r2SCAN predicts that Zr2TiNi4As4 (space group Pm) has a mean Bader basin volume V_Bader of Zr of 13.5 Å³, a mean Bader basin volume V_Bader of Ti of 10.6 Å³, a mean Bader basin volume V_Bader of Ni of 13.0 Å³ and a mean Bader basin volume V_Bader of As of 20.6 Å³.

PBEsol predicts that InSeF (space group P63mc) has a lowest zone-center optical phonon frequency (negative if imaginary) of 36.58 cm⁻¹.

r2SCAN predicts that NbRu2Zn (space group Fm-3m) has a rigidity modulus of 87.9 GPa, an elastic modulus of 235 GPa, a Poisson's ratio ν of 0.33, a density ρ of 10.3 g/cm^3, a bulk modulus under hydrostatic loading of 236 GPa and an A_U of 0.43.

r2SCAN gives Zr5Cl4 (space group P-3m1) a plasma frequency ω_p along a of 2.63 eV, a ħω_p,b of 2.63 eV and an ω_p,c of 0.00 eV.

r²SCAN+rVV10 predicts that a-Si0.66Ca0.34O1.66 (remark: a learned potential made the glass; this method failed its lab check; its conductivities tend to be low) has a thermal conductivity at 600 K from Allen-Feldman theory of 0.962 W/(m K).

r²SCAN+rVV10 predicts that EuCuBi (space group P63/mmc) has a calculated fundamental gap including spin–orbit effects of 0.00 eV. As measured, it has a band gap of 0 eV (hexagonal ZrBeSi-type, metallic, no gap).

LDA gives LiYPtPb (space group F-43m) an E_f of -0.82 eV per atom.

r²SCAN with HSE06 band edges gives Ti(Al) in dialuminum triselenide (space group Cc) (crystallographic site 4a located at 0, 0.07, 0) a ZPL (e⁻ capture at q = +1) of 2.11 eV, a lattice reorganization energy λ (e⁻ capture, initial q = +1) of 0.27 eV, an avg. phonon energy (e⁻ capture at q = +1) of 36 meV, a Huang–Rhys factor S (lower bound, electron capture, q = +1) of 7.5, a classical barrier for nonradiative electron capture in the +1 charge state of 3.16 eV and a peak photon energy emitted if electron capture by the +1 charge state is radiative of 1.84 eV.